Simulation summary

At the rev-vdW-DF2 level, trigonal ordered GeIn0.5Ga0.5BiSe in P3m1 (1 + 1 superlattice) shows a volume of 29.4 Å³ per atom. At the r²SCAN+rVV10 level, monoclinic Tl5LaSe4 in C2/m shows a volume of 31.5 Å³ per atom. At the r²SCAN+D3(BJ) level, orthorhombic C2N2Te2 in P2_12_12_1 (at 1 GPa) shows a volume of 21.9 Å³ per atom. According to r2SCAN, orthorhombic Mn2BeB in Amm2 has a volume of 9.2 Å³ per atom. At the HSE06+D3 level, Bi3Sc3Mo2Se13 in P312 shows a volume of 23.8 Å³ per atom. According to r2SCAN, KN3 in R-3m has a volume of 20.4 Å³ per atom. When KN3 (I4/mcm) is measured, the volume is 16.62 Å³/atom (diffraction). At the r2SCAN level, tetragonal TiNi2Al3 in P4/mmm shows a volume of 13.2 Å³ per atom. At the BEEF-vdW level, trigonal NbMo3Se2Te6 in P3m1 shows a volume of 26.0 Å³ per atom. According to r2SCAN, Fe2ZnGa4Ge in Pnnm has a volume of 15.5 Å³ per atom. At the r²SCAN+rVV10 level, rhombohedral NaAg2SbCl6 in R3 shows a volume of 25.0 Å³ per atom. At the PET-OMat-S (machine-learned potential) level, hexagonal ordered Cs2Rb0.5K0.5As in P-62m shows a volume of 47.6 Å³ per atom. At the r2SCAN level, cubic TaRu3B in Pm-3m shows a volume of 13.2 Å³ per atom. According to BEEF-vdW, orthorhombic WIr2Co in Amm2 has a volume of 14.0 Å³ per atom. At the HSE06 level, orthorhombic ordered Al0.625In0.375 in Amm2 shows a volume of 21.8 Å³ per atom. At the HSE06 level, Li3N in P6/mmm shows a volume of 10.8 Å³ per atom. In experiments on it, the volume is 11.36 Å³/atom (diffraction). According to MEAM (force field), tetragonal NiCu2 in I4/mmm (-2.4% uniaxial strain along [110]) has a volume of 11.4 Å³ per atom. According to HSEsol, BaAl4C2N2 in P42/m has a volume of 12.5 Å³ per atom. At the r²SCAN+rVV10 level, Y6AlS3 in P21/m shows a volume of 24.9 Å³ per atom. At the r2SCAN level, hexagonal Y5C in P6_3/mmc shows a volume of 28.6 Å³ per atom. At the vdW-DF2 level, alpha-P4S3 shows a volume of 27.8 Å³ per atom. Experiment gives it a volume of 24.29 Å³/atom (diffraction). According to r2SCAN, tetragonal RuPd4Al5 in P4/mmm has a volume of 14.0 Å³ per atom. According to r2SCAN, tetragonal MnRh2Ga3 in P4/mmm has a volume of 13.7 Å³ per atom. At the rev-vdW-DF2 level, monoclinic Ag2N2C2SO in Pm shows a volume of 17.2 Å³ per atom. At the r2SCAN level, CaZnSi3O8 in P-1 shows a volume of 13.0 Å³ per atom. When it is measured, the volume is 12.99 Å³/atom (293 K, diffraction).